First-principles data

r2SCAN+U gives PuWO6 in R-3 a maximum atomic magnetic moment μ_max of 1.99 μ_B, a μ0M of 0.00 T and an energy change from FM to the most stable non-FM ordering of -2 meV per magnetic atom.

r2SCAN+rVV10 gives CoGa2Se4 in P-3m1 (remark: the magnetic order is undecided) a maximum atomic magnetic moment μ_max of 1.13 μ_B, a μ0M of 0.08 T, a magnitude of the spin polarization at the Fermi level of 100 % and an energy change from FM to the most stable non-FM ordering of 0.0 meV per magnetic atom.

GGA-PBEsol gives TaFe2 in P63/mmc (remark: the magnetic order is undecided) a maximum atomic magnetic moment μ_max of 0.82 μ_B, a μ0M of 0.13 T and a magnitude of the spin polarization at the Fermi level of 3 %.

In experiments on Sr2ScRuO6 (P21/c), the ordered moment is 1.97 μB (for Ru, 3 K, neutron powder diffraction). r²SCAN predicts that Sr2ScRuO6 in C2/m has a maximum atomic magnetic moment μ_max of 1.54 μ_B.